Q: What does r2SCAN+rVV10 give for As2Se3 (P-1)?
A: The volume is 27.7 Å³/atom.
In the lab, As2Se3 (P21/c) shows a volume of 25.62 Å³/atom (diffraction).

Q: What does r2SCAN + spin-orbit coupling give for La2AuP2O (C2/m) (remark: The undoped crystal's own electrons and holes change the coefficient by 10 μV/K or more up to 10¹⁹ per cm³ at 300 K, up to 10²⁰ at 600 K and up to 10²⁰ at 900 K, and the second set's often at heavier doping and lower temperature too. Those values, of which some even have their sign reversed, hang on the gap, and on giving electrons and holes the same relaxation time. r2SCAN usually makes a gap too narrow. HSE06 gives these bands a gap of 0.18 eV)?
A: The undoped Seebeck coefficient (third, 300 K) is -182 μV/K, the undoped Seebeck coefficient (third, 600 K) is -203 μV/K and the undoped Seebeck coefficient (third, 900 K) is -216 μV/K.

Q: What does r²SCAN give for the (110) surface of TiTaCo2 (P4/mmm) (8.0 Å film)?
A: The surface energy is 2.39 J/m2.

Task: estimate the r²SCAN result for Pt3Tl2Se2 (R-3m).
Answer: formation energy -0.28 eV/atom

Q: What does r²SCAN give for Mg3VIr4 (P4/mmm)?
A: The mean Bader basin volume (Mg) is 4.7 Å³, the mean Bader basin volume (V) is 8.6 Å³ and the mean Bader basin volume (Ir) is 23.2 Å³.

Q: What does r2SCAN+rVV10 shifted to the HSE06 gap give for C12H12CrO6 (R3)?
A: The refractive index at long wavelengths is 1.83, the electronic permittivity is 3.35, the refractive index at 589 nm is 1.89, the birefringence at long wavelengths is 0.022, the birefringence at 589 nm is 0.048 and the Abbe number is 20.

Task: estimate the r2SCAN+D3(BJ) result for elemental selenium (C2/c) (+0.5% (001) biaxial strain).
Answer: hole mass (harmonic mean over directions) 1.561 m_e, energy relative to the unstrained cell 0.106 meV/atom and mean in-plane stress, positive in tension 0.151 GPa
Experimentally, unstrained Se (trigonal, P3121) has a hole mass of 1.4 m_e (density-of-states).

Q: What does LDA give for CsRbPdSi2 (P3m1)?
A: The hole mass (harmonic mean over directions) is 0.630 m_e, the shear modulus (Hill average) is 8.39 GPa, the Young's modulus (Hill average) is 22.36 GPa, the elastic constant C11 is 20.96 GPa and the elastic constant C12 is 12.85 GPa.

Task: estimate the r2SCAN+rVV10 result for an AgGaTeSe(110) slab (Cc) (outermost layer Se, subsurface Ga, from the bulk band edges).
Answer: surface electron affinity 4.77 eV

Task: estimate the r²SCAN result for Zr2CuZn16 (R3m).
Answer: formation energy -0.19 eV/atom

Task: estimate the r2SCAN+rVV10 result for Cd4TeSe3 (Pmm2).
Answer: shear modulus 14 GPa and Young's modulus 39 GPa

Q: What does r²SCAN give for Ca2Nb3O8 (C2/m)?
A: The nearest neighbours (Nb–O) is 2.02 Å and the nearest neighbours (Ca–O) is 2.25 Å.

Q: What does r²SCAN give for NaMgHgF5 (C2/c)?
A: The field gradient Vzz (Na) is 1.20 ×10²¹ V/m², the field gradient's asymmetry (Na) is 0.41, the quadrupole coupling size (Na) is 3.02 MHz, the highest NQR line (Na) is 1.55 MHz, the field gradient Vzz (Mg) is 0.70 ×10²¹ V/m² and the field gradient's asymmetry (Mg) is 0.57.

Task: estimate the CCSD(T) embedded in RPA+ result for interstitial titanium (Ti_i) diffusion in zinc-blende boron monoarsenide (+1 charge state, unpaired electrons: 3) (remark: If the spin changes on the way, to 1 unpaired electrons, the barrier in r2SCAN could be as low as 2.75 eV; If the spin changes on the way, to 1 unpaired electrons, the barrier in HSE06 could be as low as 2.76 eV; The region's orbitals weren't clearly set apart from the rest in both structures, so the two regions may not be alike; The program warned of embedding_orbital_count_uncertain; this method missed its lab check).
Answer: migration barrier (in all three dimensions) 3.35 eV

Q: What does PBEsol give for PdNi4Ag (F-43m)?
A: The density of states within about 0.2 eV of the Fermi level is 1.517 states/eV per atom.

Task: estimate the r2SCAN+rVV10 result for FrTlH (R-3m).
Answer: wavelength (dip in reflectance) 520 nm and reflectance (dip in reflectance) 34 %

Task: estimate the r2SCAN+U+rVV10 result for NdNi2SbO6 (R3) (remark: 4f levels left out).
Answer: calculated band gap 2.88 eV

Q: What does r²SCAN give for Cr on GaN(0001)?
A: The interface energy is 1.71 J/m².

Q: What does r2SCAN+rVV10 give for ScF3 (100) covered by LaMg3 (100) (remark: this method failed a lab check: work of separation)?
A: The work of separation is 0.751 J/m².

Q: What does r2SCAN+rVV10 give for a Ba5Ga2(301) slab (Ibam)?
A: The work function is 2.40 eV.

Q: What does r2SCAN with hybrid band edges give for a Hf0.9La0.1O1.67N0.19/GaN gate stack (remark: a learned potential made the glass; this method failed a lab check: barrier for electrons)?
A: The electron barrier is 1.559 eV.

Q: What does r²SCAN give for MgCdGe2P4 (R3m) (SL with (m, n) = (2, 2))?
A: The density of states within about 0.4 eV of the Fermi level is 0.174 states/eV per atom.

Q: What does r²SCAN give for YNi2Si (Pnma)?
A: The width of hyperbolic range is 0.00 eV and the mean interband ε2 from 800 to 2500 nm is 35.

Q: What does r²SCAN give for Cu2CdSiSe4 (Pmn21)?
A: The calculated band gap is 0.79 eV.

Q: What does r²SCAN give for Ca3RhO6 (R-3)?
A: The elastic constant (C11) is 191 GPa, the elastic constant (C12) is 75.4 GPa, the elastic constant (C13) is 86.0 GPa, the elastic constant (C33) is 146 GPa, the elastic constant (C44) is 41.2 GPa and the elastic constant (C14) is 0.5 GPa.

Task: estimate the r2SCAN+rVV10 with HSE06 band edges result for copper in an interstitial position in antifluorite disodium selenide (remark: further charges may be stable).
Answer: unpaired electrons (charge +2) 1, unpaired electrons (charge +1) 0.00 and unpaired electrons (charge 0) 1

Q: What does r²SCAN give for Ca2IrPd3Ga4 (P-4m2)?
A: The colour CIELAB (L*) is 86, the colour CIELAB (a*) is -3, the colour CIELAB (b*) is 7 and the colour CIELAB (C*) is 7.

Q: What does HSE06 give for LaScPS (R3m)?
A: The calculated band gap is 0.00 eV.

Q: What does r²SCAN give for PaSiB (P-6m2)?
A: The mean Bader charge (Pa) is 1.40 e, the mean Bader charge (Si) is 0.66 e and the mean Bader charge (B) is -2.06 e.

Task: estimate the r²SCAN result for Na4Ga3Ge3O12Cl (P-43n) (remark: signs depend on the cell's orientation).
Answer: piezoelectric stress coefficient (e14) 0.18 C/m²

Q: What does HSE06 give for the (10-11) surface of Ba3TeS2 (P-3m1) (ending in half a plane of Te over Ba, from the bulk band edges)?
A: The surface ionization energy is 4.81 eV.

Task: estimate the r²SCAN result for In7GeIrO8 (F-43m).
Answer: strongest Raman line 246 cm-1, strongest Raman line percent of area 47, strongest Raman line efficiency 5700 ×10⁻⁹ per cm per sr, total Raman efficiency 12000 ×10⁻⁹ per cm per sr and mean electronic permittivity 6.87